Crystal, Space group, Case, experiment, Functional, Remark, Result
Li2CdGeO4, Pmn21, -, -, r2SCAN, -, shear modulus G 37 GPa; modulus of elasticity 97 GPa
Cd2AlBiO6, R3, -, -, SevenNet-l3i5 (machine-learned potential), -, isotropic shear modulus μ (Hill approximation) 62.17 GPa; isotropic Young's modulus in the Voigt–Reuss–Hill (VRH) scheme 161.8 GPa; elastic constant C11 257.0 GPa; elastic constant C12 124.4 GPa; elastic constant C13 85.39 GPa; elastic constant C33 163.4 GPa
Mg4Pd2InAl, P-6m2, -, -, r2SCAN, -, heat of formation -0.47 eV/atom
V4SbSe8, I-4m2, -, -, r2SCAN, -, heat of formation -0.80 eV/atom
Na3LiTh2Te6, C2/m, -, -, r²SCAN+rVV10, -, convex hull distance ΔE_hull 6 meV/atom; cohesive energy of the solid 4.06 eV/atom; density ρ 5.62 g/cm^3; ΔHf (incl. SOC) -1.331 eV/atom
Ti2FeNiSb2, R3m, temp. 600 K, -, r2SCAN, -, frequency below which phonons contribute 50% of κL in 100 nm grains 90 cm-1; frequency below which phonons contribute 90% of κL in 100 nm grains 157 cm-1
Al0.58Hf0.21Nb0.21Ox glass, -, -, -, r²SCAN with HSE06's shift, a learned potential made the glass, calculated Tauc gap 4.508 eV; refractive index at 633 nm 1.937
Nb3Be2B4, C2/m, -, -, r2SCAN, -, net spin moment 0.00 μB/atom
SiTe, Cm, negative charge carriers (e⁻), -, HSE06 with spin–orbit coupling, -, maximum PF/τ at 300 K 15 ×10¹⁰ W/(m K² s); maximum PF/τ at 600 K 41 ×10¹⁰ W/(m K² s); maximum PF/τ at 900 K 66 ×10¹⁰ W/(m K² s)
HfWCu4, F-43m, -, -, HSE06, doubtful, longitudinal sound velocity vl (polycrystalline) 4.523 km/s; transverse elastic wave velocity in the polycrystal 2.419 km/s; Debye temperature ΘD from the average sound velocity 332.9 K
LaMgAg, P-62m, -, -, r2SCAN, -, elastic constant C11 63.7 GPa; elastic constant C12 35.7 GPa; elastic constant C13 48.0 GPa; elastic constant C33 61.4 GPa; elastic constant C44 21.7 GPa
Pb5Zr4TiO15, Cm, "interstitial H, in the growth that favours it most", -, r²SCAN with HSE06 band edges, -, energy of formation for net charge +1 with the electron chemical potential at the VBM -1.47 eV; energy of formation for net charge -1 with the electron chemical potential at the VBM 4.81 eV
amorphous Ge38Se62, -, -, -, r²SCAN+rVV10, a learned potential made the glass, average Born effective charge of Ge 2.35 e; average Born effective charge of Se -1.44 e
CoBiS, Pmn21, (010)-plane biaxial strain: +2.25%, -, HSE06, -, atomic volume 18.6 Å³ per atom
NaTlCdF6, P42nm, -, -, r2SCAN, -, convex hull distance ΔE_hull 25 meV/atom; cohesive energy of the solid 3.45 eV/atom; density ρ 5.51 g/cm^3; ΔHf (incl. SOC) -2.376 eV/atom
P42/mnm MgF2(100)/P4/nmm BaZrN2(001) interface, -, -, -, r²SCAN+rVV10, -, ideal work of separation (W_sep) 0.30 J/m²; shortest film–substrate distance 3.04 Å; dipole potential step across the interface 0.34 eV
VTeS, P2/m, alternating spin-up and spin-down (001) planes, -, LDA, doubtful: it includes the strain energy of another functional's geometry, ΔE with respect to the FM-initialized state 0.37 meV per V atom
AgIn3P2Te2, P-4m2, O on P's site, -, r²SCAN+rVV10 with HSE06 band edges, further charges may be stable, number of unpaired electrons in the 0 charge state 1; number of unpaired electrons in the -1 charge state 0.00
Pd20Sb7, R-3, -, "density 11.3 g/cm³ (rhombohedral, X-ray diffraction)", r2SCAN, -, shear modulus G 30.1 GPa; modulus of elasticity 84.7 GPa; ν 0.41; density ρ 11.1 g/cm^3; hydrostatic bulk modulus 153 GPa; universal elastic anisotropy (AU) 0.43
K5CuAs2, R-3m, -, K5CuAs2 (P63/mmc): volume 29.38 Å³/atom (diffraction), r²SCAN+rVV10, -, atomic volume 30.1 Å³ per atom
NdSb2, Cmce, -, -, r²SCAN+rVV10, -, DOS(EF) (with SOC) 0.22 per eV per atom
ScOs2, P63/mmc, -, -, "r²SCAN, from the Fermi surface", -, directionally averaged Drude plasma energy 4.05 eV
Ag9Zn2Al, P4/mmm, -, -, r2SCAN, -, imaginary part of the interband dielectric function at 0.5 eV 91; imaginary part of the interband dielectric function at 0.75 eV 29; imaginary part of the interband dielectric function at 1 eV 12; imaginary part of the interband dielectric function at 1.25 eV 6.3; imaginary part of the interband dielectric function at 1.5 eV 3.7; imaginary part of the interband dielectric function at 2 eV 6.6
Lu5Si3 in contact with AlGaN2(000-1), -, -, -, r²SCAN with HSE06 band edges, this method failed its lab check, electron injection barrier 1.48 eV; hole injection barrier 2.71 eV
LiCa2LaTe4, P2/m, -, -, r²SCAN+rVV10, -, me* 0.43 m₀
Rb4CeU3Te8, R-3m, -, -, r²SCAN+rVV10, -, convex hull distance ΔE_hull 0.0 meV/atom; cohesive energy of the solid 4.21 eV/atom; density ρ 5.88 g/cm^3; ΔHf (incl. SOC) -1.309 eV/atom
Ca2BiCrO6, Cmc21, -, -, r²SCAN+U, -, main component Vzz of the EFG tensor at Ca -2.82 ×10²¹ V/m²; calcium electric field gradient (EFG) asymmetry parameter 0.94; magnitude of the Ca quadrupole coupling constant 2.78 MHz; highest-frequency Ca NQR line 0.539 MHz; main component Vzz of the EFG tensor at Bi -30.9 ×10²¹ V/m²; bismuth electric field gradient (EFG) asymmetry parameter 0.22
YbCuAl2, R-3m, -, -, r2SCAN, without LO-TO splitting, ω_max(Γ) 422 cm-1
1T-Ta2CS2, P-3m1, -, -, r²SCAN+rVV10, -, elastic constant C11 297 GPa; elastic constant C12 64.5 GPa; elastic constant C13 17.8 GPa; elastic constant C33 72.8 GPa; elastic constant C44 19.2 GPa; elastic constant C14 -0.6 GPa
Cs4ZnSb2, R-3m, -, -, r2SCAN, -, harmonic mean of the directional hole effective masses 1.344 m₀
Zn2GeS4, I-42m, -, -, DD-r²SCANH with spin-orbit coupling, -, DD-r²SCANH Eg(min. direct) − Eg(fundamental) 0.00 eV
Na2LiTlCl6, R3, "neutral V_{Na} (site 2 of 2), 40-atom host supercell", -, HSE06, -, total spin moment ms of the cell 1 Bohr magnetons